DFT results

CHGNet 0.3.0 (machine-learned potential) predicts that B1 SrS has a volume of 27.9 Å³ per atom. In experiments on it, the volume is 27.26 Å³/atom (diffraction). PET-OMat-S (machine-learned potential) gives rhombohedral Ni3Ti2S2 (nickel titanium sulfide) (R-3m) a volume of 13.5 Å³ per atom. revPBE gives B2 MoTa a volume of 17.0 Å³ per atom. r²SCAN gives monoclinic NaCo2O4H (P21/m) (no spin) a volume of 8.5 Å³ per atom. r²SCAN predicts that triclinic Na2Ca5I12 (sodium calcium iodide) (P-1) has a volume of 41.3 Å³ per atom. r²SCAN predicts that trigonal Sr3MgNb2O9 (strontium magnesium niobium oxide) (P-3m1) has a volume of 12.8 Å³ per atom. GGA-PBEsol gives HfZrTi2N2 (Amm2) a volume of 13.7 Å³ per atom. r²SCAN predicts that orthorhombic intermetallic CaCoIn2 (Cmcm) has a volume of 22.2 Å³ per atom. r²SCAN predicts that Cu2SnS3 (Cc) has a volume of 20.0 Å³ per atom. As measured, it has a volume of 20.11 Å³/atom (diffraction). r2SCAN+D4 gives triclinic Si3H3OBr7·H2O (P1) a volume of 24.8 Å³ per atom. r2SCAN+rVV10 gives half-Heusler RhTiSb a volume of 18.8 Å³ per atom. GGA-PBE gives orthorhombic Fe2NdSiC (Cmcm) a volume of 14.0 Å³ per atom. r2SCAN+U predicts that tetragonal LiMo2O4 (lithium molybdenum oxide) (P4122) has a volume of 11.9 Å³ per atom. r²SCAN predicts that rhombohedral Ir3Te5Se (R3) has a volume of 24.3 Å³ per atom. r²SCAN gives rhombohedral Ni3PtO6 (nickel platinum oxide) (R3) a volume of 9.7 Å³ per atom. r²SCAN predicts that BaCd2Sn2 (I4/mmm) has a volume of 29.4 Å³ per atom. GGA-PBE predicts that chalcopyrite LiInSe2 (I-42d) has a volume of 27.1 Å³ per atom. GGA-PBE gives tetragonal intermetallic ScPt4Ag4 (I4/mmm) a volume of 16.8 Å³ per atom. GGA-PBEsol gives bcc W (-1% biaxial strain in the (111) plane) a volume of 15.5 Å³ per atom. Experimentally, unstrained W (Im-3m) has a volume of 15.85 Å³/atom (298 K, diffraction). r2SCANh predicts that orthorhombic BaCdO2 (barium cadmium oxide) (Pnma) has a volume of 16.8 Å³ per atom. Measurements on BaCdO2 (Pnma) find a volume of 16.86 Å³/atom (diffraction). Tersoff (force field) gives orthorhombic ordered Si0.5Ge0.5 (Pbcm) (2 + 2 superlattice) a volume of 21.3 Å³ per atom. GGA-PBE predicts that Heusler InAu2La (Fm-3m) has a volume of 23.8 Å³ per atom. r2SCAN+D3 predicts that triclinic I2O5 (P-1) has a volume of 16.0 Å³ per atom. PET-OMat-S (machine-learned potential) predicts that zinc-blende ZnSe (at 2 GPa) has a volume of 22.9 Å³ per atom. When ZnSe (F-43m) at ambient pressure is measured, the volume is 22.76 Å³/atom (diffraction).